Simulation summary

Y2MnAlC [P4/mmm]
functional: r²SCAN
V/N: 19.4 Å3/atom

HfCaSiO5 [C2/c]
functional: r²SCAN
V/N: 12.7 Å3/atom

Pb3GeO6 [R-3]
functional: GGA-PBEsol
V/N: 13.2 Å3/atom

CdPrCaSbO6 [Pc]
functional: r²SCAN
V/N: 13.4 Å3/atom

Ir3Zr5 [P6_3/mcm]
functional: r²SCAN
V/N: 19.3 Å3/atom
experiment: Ir3Zr5 (P6122): volume 20.09 Å³/atom (diffraction)

AlGa2Fe6 [C2/m]
functional: r²SCAN
V/N: 12.5 Å3/atom

PbZnP2 [I-42d], +3% biaxial strain in the (001) plane
functional: HSE06
V/N: 24.6 Å3/atom

CrMo14Nb [P4/mmm]
functional: r²SCAN
V/N: 15.5 Å3/atom

CdCr2P4O14 [P-1]
functional: r2SCAN+U
V/N: 11.6 Å3/atom

ScCuSe2 [C2/m]
functional: r²SCAN
V/N: 20.8 Å3/atom

HfU2Na2Te6 [C2/m]
functional: r2SCAN+rVV10
V/N: 33.2 Å3/atom

NbScCa2O6 [Fm-3m]
functional: HSE06
V/N: 12.8 Å3/atom

LaScO3 [P63/mmc]
functional: vdW-DF3-opt2
V/N: 15.0 Å3/atom
experiment: LaScO3 (Pnma): volume 13.31 Å³/atom (diffraction)

ZrAs2 [Pnma]
functional: r²SCAN
V/N: 19.2 Å3/atom
experiment: volume 18.87 Å³/atom (diffraction)

rocksalt vanadium nitride [Fm-3m]
functional: r2SCAN-L
V/N: 8.9 Å3/atom
experiment: volume 8.82 Å³/atom (293 K, diffraction)

PbCs2ClI2Br3 [Fmm2]
functional: PET-OMat-S (machine-learned potential)
V/N: 42.6 Å3/atom

PdZr3Si3 [C2/m], +1.5% biaxial strain in the (001) plane
functional: r²SCAN
V/N: 17.6 Å3/atom

ZnTi2N [R-3m], +2.4% uniaxial strain along [1-100]
functional: GGA-PBEsol
V/N: 12.8 Å3/atom

UNi2K2Se4 [P-1]
functional: r²SCAN
V/N: 24.6 Å3/atom

Mg3ZnS3Te [R3m]
functional: r²SCAN
V/N: 24.3 Å3/atom

SnSi7 [P3m1], +3.6% biaxial strain in the (0001) plane
functional: LDA
V/N: 22.6 Å3/atom

FeMnCuO4 [P4_122]
functional: r2SCAN+U
V/N: 10.4 Å3/atom

Zr8Si7O28(SeO4) [I-4], no spin
functional: PBE0
V/N: 10.0 Å3/atom

In5PdNiSr [Imm2]
functional: r²SCAN
V/N: 22.9 Å3/atom

Ru3CoSb9Te3 [R3]
functional: r²SCAN
V/N: 24.9 Å3/atom

Na3LiN4O12 [R32]
functional: r²SCAN
V/N: 12.2 Å3/atom

CuInZrS3 [P21/m]
functional: r²SCAN
V/N: 22.1 Å3/atom

Al7As3P4 [R3m]
functional: GGA-PBEsol
V/N: 21.5 Å3/atom

SnAg2Se2 [R-3m]
functional: r²SCAN
V/N: 22.9 Å3/atom

Tc2O3Cl4 [C2/m]
functional: r2SCAN+rVV10
V/N: 20.2 Å3/atom

La2RuAlO6 [R-3]
functional: GGA-PBEsol
V/N: 11.5 Å3/atom

Ir9CoCr2 [P4/mmm]
functional: r²SCAN
V/N: 13.7 Å3/atom